We ran r2SCAN meta-GGA on rhombohedral MoBaF6 (11-20) in #166 (d_slab = 11.2 Å) and found that its surface ionization energy is 5.53 eV.
We ran r2SCAN+rVV10 with HSE06 band edges on P43212 ZnP2(001) on Pnna GeAsSe(001) and found that its valence offset (film less substrate) is 0.655 eV and its conduction offset (film less substrate) is 0.503 eV.
When tetragonal Pb4CGe3 in #115 ((001) in-plane biaxial strain of -1.5%) is calculated with DFT (PBEsol) (remark: without LO-TO splitting), the top optical phonon is 385 cm⁻¹.
When Pb5Zr3Ti2O15 in Cmm2 is calculated with r2SCAN meta-GGA, the spontaneous polarisation is 86.6 μC/cm², the switching barrier upper bound is 39.8 meV/atom, the polar well depth upper bound is 39.8 meV/atom, the ideal switching field upper bound is 8.2 MV/cm and the non-polar reference's energy above the crystal is 39.8 meV/atom. Experimentally, PbZr0.6Ti0.4O3 (alloy, perovskite) has a spontaneous polarisation of 26.1 μC/cm² (saturation polarisation, sputtered film).
When a trigonal SnSe2 (0001)/hexagonal MoTe2 (0001) stack is calculated with r2SCAN+rVV10, the work of separation is 0.266 J/m², the shortest distance across is 3.59 Å and the interface dipole is 0.653 eV.
We ran r2SCAN+rVV10 on a tetragonal ZnF2 (101)/rhombohedral MgPSe3 (0001) stack and found that its work of separation is 0.26 J/m², its shortest distance across is 2.90 Å and its interface dipole is 0.16 eV.
We ran r2SCAN+rVV10 on C2 Ni5Ge3(100) on F-43m AlSb(110) and found that its shortest distance across is 2.34 Å and its interface dipole is 0.43 eV.
When tetragonal TaHfLuO6 in #102 is calculated with MACE-MPA-0+D3(BJ) (machine-learned potential), the volume is 12.7 Å³ per atom.
We ran r2SCAN+rVV10 on P4/nmm InBi(001) on Pnna GeAsSe(001) and found that its shortest distance across is 3.58 Å and its interface dipole is -0.13 eV.
When Cr_Te (6-fold site) in rhombohedral Te4O9 in #148 (1-in-8 replacement) is calculated with AK13, the calculated widest gap near the Fermi level is 1.639 eV and the calculated gap between filled and empty levels is 1.639 eV.
We ran r2SCAN meta-GGA on rhombohedral V3Nb3Sb2 in #155 and found that its colour CIELAB (L*) is 81, its colour CIELAB (a*) is 0.00, its colour CIELAB (b*) is 2 and its colour CIELAB (C*) is 2.
When monoclinic VInZnF6 in #5 is calculated with HSE06 hybrid DFT, the sizes of the largest moments within atomic spheres (V) is 1.54 μB.
We ran r2SCAN+U on triclinic TiAlO3 in #1 and found that its electrons per atom (filled shells, Al 3p) is 0.6, its band centre from the valence band top (filled shells, Al 3p) is -6.44 eV, its electrons per atom (filled shells, Ti 3d) is 2.1, its band centre from the valence band top (filled shells, Ti 3d) is -3.38 eV, its electrons per atom (filled shells, O 2p) is 5.1 and its band centre from the valence band top (filled shells, O 2p) is -5.15 eV.
We ran r2SCAN meta-GGA on YHf2Co9 in R-3m and found that its mean Bader basin volume (Y) is 13.8 Å³, its mean Bader basin volume (Hf) is 13.8 Å³ and its mean Bader basin volume (Co) is 13.5 Å³.
When hole carriers in orthorhombic IrScGe in #62 is calculated with HSE06+SOC, the Seebeck coefficient at 600 K (doping 1e+18 per cm³) is 22 μV/K, the Seebeck coefficient at 600 K (doping 1e+19 per cm³) is 24 μV/K, the Seebeck coefficient at 600 K (doping 1e+20 per cm³) is 43 μV/K and the Seebeck coefficient at 600 K (doping 1e+21 per cm³) is 65 μV/K.
We ran r2SCAN with HSE06 band edges on Cl_S in laurite (ruthenium disulphide) and found that its zero phonon line (hole capture at charge 0) is 1.43 eV, its relaxation energy (hole capture at charge 0) is 0.19 eV, its mean phonon energy (hole capture at charge 0) is 37 meV, its lower bound on the Huang Rhys factor (hole capture at charge 0) is 5.1, its classical barrier to nonradiative capture (hole capture at charge 0) is 2.00 eV and its emission peak if radiative (hole capture at charge 0) is 1.24 eV.
We ran r2SCAN with HSE06 band edges on Sc3Tl on amorphous HfSiO4 (remark: a learned potential made the glass; doubtful) and found that its hole barrier is 5.154 eV.
We ran r2SCAN meta-GGA on monoclinic Mo6ZrCs8O24 in #12 and found that its volume is 20.6 Å³ per atom. Experiment gives Mo6ZrCs8O24 (C2/m) a volume of 20.17 Å³/atom (diffraction).
When a 2D sheet of rhombohedral MoWTa2O11 in #160 (1 monolayer) is calculated with rVV10, the cleavage energy is 0.53 J/m².
We ran r2SCAN+rVV10 on Fd-3m MgAl2O4(100) on Pm-3m RuAl(100) (remark: this method missed its lab check) and found that its electronic permittivity of the film along the normal is 2.94.
We ran HSE06 hybrid DFT on trigonal AlMo2ZrN4 in #156 (lattice parameters set to WMo2AlN4 values) and found that its density of states within about 0.2 eV of the Fermi level is 0.328 states/eV per atom.
When orthorhombic AgBa2Si3 in #69 is calculated with r2SCAN meta-GGA, the electrons per atom (filled shells, Ba 5p) is 6.0, the band centre from the Fermi level (filled shells, Ba 5p) is -13.83 eV, the electrons per atom (filled shells, Ag 4d) is 9.8, the band centre from the Fermi level (filled shells, Ag 4d) is -5.39 eV, the electrons per atom (filled shells, Si 3p) is 3.5 and the band centre from the Fermi level (filled shells, Si 3p) is -2.75 eV.
We ran r2SCAN with HSE06 band edges on CoSi on ZnO (10-10) (remark: this method failed its lab check) and found that its electron barrier is 0.07 eV and its hole barrier is 2.43 eV.
When the zinc-blende AlSb (110)/cubic GaP (110) heterojunction is calculated with r2SCAN+rVV10 with HSE06 band edges, the valence offset (film less substrate) is 0.47 eV and the conduction offset (film less substrate) is -0.19 eV.
We ran r2SCAN+U shifted to the HSE06 gap on rhombohedral VCrSc2O6 in #146 and found that its refractive index at 589 nm (across c) is 2.20 and its refractive index at 589 nm (along c) is 2.16.
We ran HSE06 hybrid DFT on the Mg_Hf-H_i associate in ordered Hf0.5Zr0.5O2 in #7 (ordered alloy) (remark: the host may rearrange around Mg_Hf–H_i(+1); the host may rearrange around Mg_Hf(0)) and found that its binding energy (positive if they attract) (Mg_Hf(0) + H_i(+1) → Mg_Hf–H_i(+1)) is 0.84 eV.
When tetragonal C29H32N4O4 in #82 is calculated with r2SCAN+SOC, the valence spin splitting is 0.00 meV and the conduction spin splitting is 0.00 meV.
We ran r2SCAN meta-GGA on tetragonal Cu4CsSe3 in #123 and found that its energy of formation is -0.46 eV per atom.
We ran r2SCAN+rVV10 on tetragonal AcKTe4 in #125 and found that its band centre from the valence band top (filled shells, Te 5s) is -10.98 eV, its electrons per atom (filled shells, Te 5p) is 4.4 and its band centre from the valence band top (filled shells, Te 5p) is -2.52 eV.
We ran r2SCAN meta-GGA on Mn2B2Si in Cmmm (-2.4% biaxial strain in the (001) plane, other dimensions held) and found that its lowest optical phonon at the zone centre (negative if imaginary) is 213.4 cm⁻¹.
When orthorhombic AuLaSi2 in #63 is calculated with r2SCAN meta-GGA, the interband ε2 (3 eV) is 14 and the interband ε2 (5 eV) is 7.2.
When cubic IrLaBa2O6 in #225 is calculated with r2SCAN meta-GGA, the states at the Fermi level is 0.33 per eV per atom.